First-principles data

r2SCAN gives AlScZn (space group Imma, #74) a width of hyperbolic range of 0.00 eV and a mean interband ε2 from 800 to 2500 nm of 28.
r2SCAN gives CaGaInO$_4$ (space group Cmcm, #63) a static permittivity of 12.
PET-OMat-S (machine-learned potential) predicts that AgCo$_4$Ti$_3$ (space group R$\bar{3}$m, #166) (constrained to the Ti$_3$Co$_4$Cu lattice) has an elastic constant C44 of 49.95 GPa, a Poisson's ratio (Hill average) of 0.374, a longitudinal speed of sound in a polycrystal of 5.938 km/s, a transverse speed of sound in a polycrystal of 2.662 km/s and an elastic Debye temperature of 385.4 K.
r2SCAN predicts that niobium(IV) oxide (space group I4$_1$/amd, #141) has a net moment of 0.0 μB/atom.
r2SCAN predicts that HfNi$_2$Zn$_3$ (space group P6/mmm, #191) has an interband ε2 (3 eV) of 14 and an interband ε2 (5 eV) of 6.8.
r²SCAN+rVV10 gives Pb2AcPaS6 (space group R3) an electrons per atom (filled shells, Pa 6d) of 2.7, an electrons per atom (filled shells, Pa 5f) of 1.7, a band centre from the valence band top (filled shells, Pa 5f) of -1.23 eV, an electrons per atom (filled shells, S 3p) of 4.6 and a band centre from the valence band top (filled shells, S 3p) of -1.79 eV.
r²SCAN+U gives WO2 (space group Fm-3m) a bulk modulus of 306 GPa.
MACE-MPA-0+D3(BJ) (machine-learned potential) predicts that C$_5$H$_{11}$NO$_2$ (space group P2$_1$/c, #14) (P = 6 GPa) has a volume of 7 Å³/atom. Experimentally, C5H11NO2 (P21/c) at ambient pressure has a volume of 8.79 Å³/atom (100 K, diffraction).
r²SCAN with HSE06 band edges predicts that O on F's site in Na3Ag3W2O6F6 (space group R-3) (remark: further charges may be stable) has a zero phonon line (electron capture at charge 0) of 2.74 eV, a relaxation energy (electron capture at charge 0) of 0.77 eV, a mean phonon energy (electron capture at charge 0) of 57 meV, a classical barrier to nonradiative capture (electron capture at charge 0) of 1.27 eV, an emission peak if radiative (electron capture at charge 0) of 1.97 eV and an emission width at 300 K (electron capture at charge 0) of 0.55 eV.
HSE06 gives Y3ScS4 (space group Pm-3m) a density of states within about 0.4 eV of the Fermi level of 0.381 states/eV per atom.
r²SCAN+rVV10 gives Rb4Sm3NpS8 (space group R-3m) a nearest neighbours (Sm–S) of 2.82 Å, a nearest neighbours (Np–S) of 2.83 Å and a nearest neighbours (Rb–S) of 3.32 Å.
r2SCAN gives Al$_2$MgN$_4$Si (space group I$\bar{4}$2m, #121) a hole mass (in the ab plane) of 3.0 m_e and a hole mass (along c) of 2.0 m_e.
r²SCAN+U+rVV10 predicts that AgBr$_5$CuTl$_2$ (space group Cmc2$_1$, #36) has an electrons per atom (filled shells, Tl 6s) of 1.9, a band centre from the Fermi level (filled shells, Tl 6s) of -3.84 eV, an electrons per atom (filled shells, Tl 6p) of 0.9, an electrons per atom (filled shells, Ag 4d) of 9.8, a band centre from the Fermi level (filled shells, Ag 4d) of -2.58 eV and an electrons per atom (filled shells, Cu 3d) of 9.7.
OFR2 gives Al$_2$MnRu$_3$ (space group P4/mmm, #123) (remark: not the ground state) a density of states within about 0.2 eV of the Fermi level of 0.559 states/eV per atom, a spin polarisation near the Fermi level of 19.04 % and a largest spin moment on one atom of 2.609 μB.
r²SCAN+rVV10 with HSE06 band edges predicts that the hexagonal BN(0001)/BAs(111)B heterojunction has a valence offset (film less substrate) of -2.01 eV and a conduction offset (film less substrate) of 1.75 eV.
r2SCAN gives BPt$_6$Y$_2$ (space group R$\bar{3}$m, #166) a states at the Fermi level of 0.21 per eV per atom.
r2SCAN predicts that Ag$_2$AuPd (space group P4/mmm, #123) has a mean interband ε2 from 800 to 2500 nm of 15.
rMS-RPBEl predicts that MoRuCo4 (space group F-43m) has a density of states within about 0.2 eV of the Fermi level of 1.028 states/eV per atom, a spin polarisation near the Fermi level of -44.68 % and a largest spin moment on one atom of 1.755 μB.
r²SCAN+rVV10 gives Ba2SrIn2Bi4 (space group C2/m) a permittivity at 633 nm (ε1) of 9.9 and a permittivity at 633 nm (ε2) of 14.
r²SCAN+rVV10 predicts that Ac$_3$GeSe$_2$ (space group Immm, #71) has an absorption of a small sphere in water (400 to 700 nm) of 14 μm²/μm³ and an absorption of a small sphere in water (700 to 1350 nm) of 13 μm²/μm³.
r2SCAN predicts that Cu$_8$LaMg$_3$ (space group R3m, #160) has a nearest neighbours (Cu–Cu) of 2.48 Å, a nearest neighbours (Mg–Cu) of 2.81 Å and a nearest neighbours (La–Cu) of 2.96 Å.
r2SCAN gives Ag$_2$Pd$_3$Y$_2$ (space group C2/m, #12) a unscreened plasma energy of free electrons of 3.89 eV, a least unscreened plasma energy over polarisations of 3.49 eV, a lowest plasmon of 10.28 eV, a sunlight absorbed by an opaque piece of 47 %, a daylight through a 10 nm film of 36 % and a width of hyperbolic range of 0.00 eV.
r²SCAN+rVV10 predicts that Sn$_3$Te$_4$Tl$_2$ (space group C2/m, #12) has a states at Fermi level with spin-orbit coupling of 0.03 per eV per atom.
PBEsol gives CaLaYAg (space group P4mm) a volume of 29 Å³/atom.
r2SCAN predicts that AgBi$_2$FSe$_3$ (space group P2$_1$/m, #11) (remark: without LO-TO splitting) has a top optical phonon of 340 cm-1.
r2SCAN gives EuFKO$_4$S (space group P$\bar{1}$, #2) a field gradient Vzz (F) of -2.88 ×10²¹ V/m² and a field gradient's asymmetry (F) of 0.53.
HSE06 predicts that BaSr2Al2Sb4 (space group C2/m) has a computed band gap with spin-orbit coupling of 0.00 eV.
HSE06 gives BrCs$_2$RbS$_4$SiSr (space group P2$_1$/c, #14) a computed least direct gap of 4.24 eV and a computed band gap with spin-orbit coupling of 4.23 eV.
r2SCAN predicts that Hg$_3$Lu$_2$Y (space group P4/mmm, #123) has a volume of 24 Å³/atom.
r²SCAN-L predicts that FeIn$_3$Ir$_4$ (space group P4/mmm, #123) (constrained to the FeIr$_4$Al$_3$ lattice) has a density of states within about 0.2 eV of the Fermi level of 0.574 states/eV per atom, a spin polarisation near the Fermi level of -60.36 % and a largest spin moment on one atom of 3.048 μB.
HSE06 + SOC gives holes in AgBaSb (space group P6$_3$/mmc, #194) a highest power factor over relaxation time (300 K) of 2.0 ×10¹⁰ W/(m K² s), a highest power factor over relaxation time (600 K) of 7.2 ×10¹⁰ W/(m K² s) and a highest power factor over relaxation time (900 K) of 14 ×10¹⁰ W/(m K² s).
r²SCAN+rVV10 predicts that C$_{18}$H$_{17}$N$_3$O (space group P2$_1$/m, #11) has a field gradient Vzz (O) of -13.4 ×10²¹ V/m², a field gradient's asymmetry (O) of 0.60, a quadrupole coupling size (O) of 8.30 MHz and a highest NQR line (O) of 2.34 MHz.